DFT results

amorphous Ta₀.₇Y₀.₁₇Ti₀.₀₈Si₀.₀₅O₂.₂₆₅ by DFT (r2SCAN) (remark: a learned potential made the glass) => ε(0) 17.186
Cs₂RbGdF₆ [P2₁/c, no. 14] by DFT (r2SCAN) => site-projected magnetic moment of Gd 6.84 μ_B
Cu2Mg3O5 [C2/m], start: r²SCAN by G0W0 from r2SCAN => G₀W₀(r²SCAN) bandgap 3.16 eV, smallest same-spin direct gap from G0W0 on top of r²SCAN 3.58 eV, CBM spin splitting (G0W0, r²SCAN starting point) 0.00 eV, spin splitting ΔE_VBM (G₀W₀/r²SCAN) 0.00 eV
La₁₂GeSi₆ [Im3̄, no. 204] by DFT (r2SCAN) (remark: metallic, and in good metals electrons carry most of the heat) => bulk/shear modulus ratio 6.18, longitudinal wave velocity 2.96 km s⁻¹, shear wave velocity 1.08 km s⁻¹, mean sound velocity vm 1.23 km s⁻¹, Debye temperature (ΘD) 117 K, lower limit of lattice thermal conductivity 0.29 W m-1 K-1
ordered BaZr₀.₇₅Ti₀.₂₅O₃ [I4mm, no. 107] by DFT (r2SCAN) => electric field gradient Vzz at Ba -2.69 ×10²¹ V/m², ηQ(Ba) 0.06, magnitude of e²qQ/h at the Ba site 15.4 MHz, highest ν_NQR(Ba) 7.68 MHz, electric field gradient Vzz at Ti 0.08 ×10²¹ V/m², ηQ(Ti) 0.00
V₆AlGe [P4/mmm, no. 123] by DFT (r2SCAN) => maximum atomic magnetic moment μ_max 1.69 μ_B, μ_0M_s 0.00 T, magnitude of the spin polarisation P at the Fermi energy 0.00 %
Zr4Zn2O [C2/m] by DFT (r2SCAN) => frequency-pressure slope of the highest phonon mode 6.4 cm-1/GPa, Grüneisen parameter of the highest-frequency mode 1.89, lowest mode gamma of vibrations at 50 cm-1 or higher 1.0, K0 131 GPa
Na2CaCdSb2 [Pmc21] by r2SCAN+rVV10 => ΔHf -0.74 eV per atom
Ba₂GeTe₂Se₂ [P2₁/m, no. 11], antisite Se on the Ge sublattice (Se_Ge), at the allowed chemical potentials that minimize its formation energy by r2SCAN+rVV10 with HSE06 band edges (remark: further charges may be stable) => ΔEf(q = +2) with the Fermi energy at the VBM 1.84 eV, ΔEf(q = +1) with the Fermi energy at the VBM 1.98 eV, ΔEf(q = 0) with the Fermi energy at the VBM 1.93 eV
pyrite-type magnesium ditelluride, H at an interstitial site (Hᵢ) by r2SCAN+rVV10 with HSE06 band edges => transition level ε(+/-) measured from the VBM 0.82 eV, transition level ε(+/-) measured down from the CBM 1.00 eV
SrCe₂PuAs₄ [P2/m, no. 10] by r2SCAN+rVV10 => NN Ce–As separation 2.92 angstrom, NN Pu–As separation 3.00 angstrom, NN Sr–As separation 3.12 angstrom
ordered Ca₃Si₀.₅Ge₀.₅O [Fm3̄m, no. 225] by r2SCAN+rVV10 => calculated band gap 0.18 eV [experiment: Ca3Si0.5Ge0.5O (alloy, Pnma): band gap 0.84 eV (diffuse reflectance)]